DFT results

r²SCAN0 run on CsSCN (cesium thiocyanate) [No. 62] finished: incompressibility = 14 GPa [observed: bulk modulus = 13.2 GPa (adiabatic)]
r2SCAN meta-GGA run on Nb4Ru5Zn [No. 123] finished: incompressibility = 231 GPa
r2SCAN meta-GGA run on EuPdGe [No. 14] finished: incompressibility = 56 GPa